compound; symmetry; system; observed; method; remark; result
LaCoIn; C2/m; -; -; DFT (r2SCAN); -; "In 5s electron count per atom (filled states) 1.1; indium 5s band centre (filled states only, Fermi level at zero) -5.88 eV; In 5p electron count per atom (filled states) 2.2; indium 5p band centre (filled states only, Fermi level at zero) -2.12 eV"
film of pentatungsten trisilicide (110) on hexagonal copper(I) iodide (11-20); -; -; -; r²SCAN+rVV10; this method failed a lab check: work of separation; work of interfacial separation 1.44 J m⁻²
Zr5Co2Rh; No. 140; -; -; DFT (r2SCAN); -; "real part of the dielectric constant at a wavelength of 633 nm -3.5; imaginary part of the dielectric function at 633 nm 25"
Ba2BiAlS5; No. 36; -; -; r²SCAN+rVV10; -; "avg. Bader charge (Ba) 1.49 e; avg. Bader charge (Bi) 1.35 e; avg. Bader charge (Al) 2.31 e; avg. Bader charge (S) -1.33 e"
Cm2B4O9; No. 2; -; -; DFT (r2SCAN); -; Cm-site μ_spin magnitude (incl. SO coupling) 6.26 μB
lithium cuprate; No. 71; start: r²SCAN; -; G₀W₀@r²SCAN; -; "G0W0 quasiparticle band gap (r2SCAN starting point) 3.13 eV; G0W0/r2SCAN lowest spin-allowed direct bandgap 3.58 eV; splitting between majority- and minority-spin conduction band minima in r²SCAN-based G0W0 0.00 eV; VBM spin splitting from G0W0 with an r2SCAN starting point 0.00 eV"
NiPt5Fe2; No. 139; -3.6% biaxial strain in the (001) plane; -; HISS; -; net spin moment 1.25 μB per atom
C12H8CuN4S2; C2/c; -; -; r²SCAN+rVV10; -; magnetic moment at the Cu site 0.67 μB
Mg4RhGa; No. 140; -; -; DFT (r2SCAN); -; "intraband plasma frequency 5.17 eV; vF,rms 7.70 ×10⁵ m/s; λ × ρ0 14.9 ×10⁻¹⁶ Ω m²; ωp,min 4.93 eV; maximum Drude plasma frequency 5.29 eV; resistivity–mean free path product along the best axis 14.5 ×10⁻¹⁶ Ω m²"
Zn3MnSe4; P-43m; -; -; DFT (r2SCAN); -; net spin moment 0.00 μB per atom
Ce2Ru3Ge5; No. 72; -; -; DFT (r2SCAN); -; "average atomic basin volume of cerium from Bader analysis 19.7 Å^3; average atomic basin volume of ruthenium from Bader analysis 19.0 Å^3; average atomic basin volume of germanium from Bader analysis 17.1 Å^3"
BaAuGa; P213; -; -; DFT (r2SCAN); -; "unscreened plasma energy ħω_pl 1.9 eV; Fermi-surface rms of the electron group velocity 0.42 ×10⁶ m/s; total DOS at the Fermi level (both spins) 0.22 per eV per atom; dimensionless electron–phonon coupling (EPC) strength λ 0.19; λtr 0.19; median phonon energy weighted by α_tr²F(ω)/ω 9.0 meV"
Ni9Zn2Al; No. 123; -; -; DFT (r2SCAN); -; "real part of the dielectric constant at a wavelength of 633 nm -11; imaginary part of the dielectric function at 633 nm 21"
SrZrNi2As2; P63/mmc; -; -; DFT (r2SCAN); -; "As-site Vzz -1.11 ×10²¹ V/m²; asymmetry parameter of the electric field gradient at As 0.00; magnitude of the As quadrupole coupling constant 8.32 MHz; highest zero-field quadrupole resonance frequency of the As nuclei 4.16 MHz"
Sr2ZnGeSi2; No. 194; -; -; DFT (r2SCAN); -; "avg. Bader charge (Sr) 1.36 e; avg. Bader charge (Zn) -0.16 e; avg. Bader charge (Ge) -1.18 e; avg. Bader charge (Si) -0.69 e"
BiAs2S4; No. 1; -; -; r²SCAN and r²SCAN+rVV10; signs depend on the cell's orientation; "EO coefficient r31 -1.25 pm/V; EO coefficient r41 -1.15 pm/V; EO coefficient r52 1.15 pm/V; EO coefficient r12 -1.12 pm/V; EO coefficient r62 1.09 pm/V; EO coefficient r63 0.29 pm/V"
lead fluorobromide; No. 129; -; a = 4.18, c = 7.59 Å; DFT (r2SCAN); -; "cell length a 4.179 Å; unit-cell edge length c 7.733 Å"
CsNaSe3; No. 36; -; -; r²SCAN+rVV10; -; average volume per atom 31.1 Å^3/atom
zirconium triselenide; No. 11; -; -; BEEF-vdW; -; E_f -1.05 eV per atom
LaScTeO6; P-31c; -; -; r²SCAN shifted to the HSE06 gap; -; "long-wavelength limit of the optical refractive index n∞ 1.88; optical permittivity ε_opt 3.55; index of refraction n for 589 nm light 1.91; long-wavelength refractive-index anisotropy 0.049; birefringence value (Δn) at λ = 589 nm 0.053; V-number 44"
LiCl; P63mc; -; -; DFT (r2SCAN); -; "electron DOS effective mass 0.53 mₑ; effective density of states for electrons at T = 300 K 9.6e+18 cm^-3; energy separation between the two lowest conduction bands 2.15 eV; hole effective mass mp* 2.3 mₑ; valence band DOS mass 2.8 mₑ; effective density of states in the valence band at 300 K 1.2e+20 cm^-3"
BaMgPd2Ga2; No. 164; -; -; DFT (r2SCAN); -; "reflectance dip wavelength 390 nm; R_min at the reflectivity dip 31 %"
Ba6Sr3Mg; No. 11; -; -; DFT (r2SCAN); -; "Ba 5p electron count per atom (filled states) 6.0; barium 5p band centre (filled states only, Fermi level at zero) -14.63 eV"
Sb2Te2Se; P21/m; -; Sb2Te2Se (rhombohedral tetradymite-type, R-3m): highest zone-centre phonon 168 cm⁻¹ (300 K, polarised micro-Raman); DFT (LDA); without LO-TO splitting; top zone-centre optical mode 175 cm^-1